DFT results

PBEsol+DMFT gives LaCo2As2 (space group Fmmm, #69) a Sommerfeld coefficient of 42.195 mJ/(mol K²).
r²SCAN gives RuGa2 (space group I4/mmm, #139) a lowest zone-centre optic mode frequency (negative when imaginary) of 175.9 cm-1, an orientation-averaged linear thermal expansion coefficient αL(300 K) of 10.07 ×10⁻⁶ K⁻¹, a linear thermal expansion coefficient perpendicular to the c axis at 300 K of 8.989 ×10⁻⁶ K⁻¹, a linear thermal expansion coefficient parallel to the c axis at 300 K of 12.23 ×10⁻⁶ K⁻¹, a Grüneisen parameter at 300 K of 1.974 and a heat capacity Cp at 300 K of 71.40 J/(mol K). In experiments on RuGa2 (Fddd), the heat capacity is 72.15 J/(mol K) (polycrystal, 300 K, laser flash).
PBEsol+DMFT gives TiNiCuAl (space group F-43m) (at 4 GPa) a Sommerfeld coefficient of 5.308 mJ/(mol K²).
PBEsol predicts that Be5Sc (space group P6/mmm, #191) has a S(298.15 K) of 75.90 J/(mol K).
PBEsol+DMFT gives YFeCo (space group Imma, #74) a Sommerfeld coefficient of 57.06 mJ/(mol K²).
r2SCAN, harmonic, at constant volume predicts that Zr2InN (space group P63/mmc) (element: In) has a CV(298 K) from r2SCAN harmonic phonons of 87.2 J/(mol K).
r²SCAN gives BaPdRhO6 (space group P312, #149) a S_vib(50 K) of 21.6 J/(mol K), a S_vib(100 K) of 57.6 J/(mol K), a S_vib(200 K) of 128.7 J/(mol K), a S_vib(298 K) of 190.8 J/(mol K), a S_vib(600 K) of 325.8 J/(mol K) and a S_vib(1000 K) of 434.7 J/(mol K).
r²SCAN gives Ta2Sn (space group I4/mmm, #139) a S(298.15 K) of 110.97 J/(mol K).
PBEsol+DMFT gives a (010) slab of V2FePt3 (about 11 Å thick ({110} on the underlying tetragonal axes), with Ni for the outermost Pt) a Sommerfeld coefficient of 35.658 mJ/(mol K²).
r²SCAN predicts that Fe6GaB2 (space group Immm, #71) has an energy above hull (E_hull) of 77 meV per atom, a crystal binding energy relative to isolated atoms of 4.93 eV per atom, an electronic density of states at the Fermi level N(EF) of 0.47 per eV per atom, a band value of the electronic specific heat coefficient of 9.99 mJ/(mol K²) and a D_calc of 7.58 g/cm³.
r²SCAN gives La4CoSnSb (space group Cmcm, #63) an energy above hull (E_hull) of 28 meV per atom, a crystal binding energy relative to isolated atoms of 4.52 eV per atom, an electronic density of states at the Fermi level N(EF) of 0.46 per eV per atom, a band value of the electronic specific heat coefficient of 7.70 mJ/(mol K²), a D_calc of 6.43 g/cm³ and a formation energy per atom including spin-orbit coupling of -0.768 eV per atom.
harmonic phonons (r2SCAN+U+rVV10, with PBEsol+U's Born charges) gives Fe3Si4O12 (space group P-1, #2) a first phononic bandgap edge ratio f_upper/f_lower from r2SCAN+U (1 when there is no gap) of 1.01, an E_ZPE (r²SCAN+U) of 90.7 meV per atom, a lattice vibrational entropy at 298 K from r²SCAN+U harmonic phonons of 279 J/(mol K) and a r2SCAN+U harmonic constant-volume heat capacity at 298 K of 310 J/(mol K).
r²SCAN predicts that Ti2PtAgAl2 (space group P-6m2, #187) has an energy above hull (E_hull) of 67 meV per atom, a crystal binding energy relative to isolated atoms of 4.77 eV per atom, an electronic density of states at the Fermi level N(EF) of 0.44 per eV per atom, a band value of the electronic specific heat coefficient of 6.24 mJ/(mol K²), a D_calc of 7.85 g/cm³ and a formation energy per atom including spin-orbit coupling of -0.581 eV per atom.
r²SCAN gives Ba2RhIr3O12 (space group C2) an energy above hull (E_hull) of 60 meV per atom, a crystal binding energy relative to isolated atoms of 4.98 eV per atom, an electronic density of states at the Fermi level N(EF) of 0.49 per eV per atom, a band value of the electronic specific heat coefficient of 20.9 mJ/(mol K²), a D_calc of 7.71 g/cm³ and a formation energy per atom including spin-orbit coupling of -1.395 eV per atom.
r²SCAN gives ScZr2Cu3Al3 (space group Amm2) an energy above hull (E_hull) of 0.0 meV per atom, a crystal binding energy relative to isolated atoms of 4.69 eV per atom, an electronic density of states at the Fermi level N(EF) of 0.52 per eV per atom, a band value of the electronic specific heat coefficient of 11.07 mJ/(mol K²) and a D_calc of 5.58 g/cm³.
r2SCAN+U gives SrMgNiF6 (space group P-31c) a S_vib(50 K) of 17.1 J/(mol K), a S_vib(100 K) of 58.5 J/(mol K), a S_vib(200 K) of 145.8 J/(mol K), a S_vib(298 K) of 216.0 J/(mol K), a S_vib(600 K) of 360.0 J/(mol K) and a S_vib(1000 K) of 471.6 J/(mol K).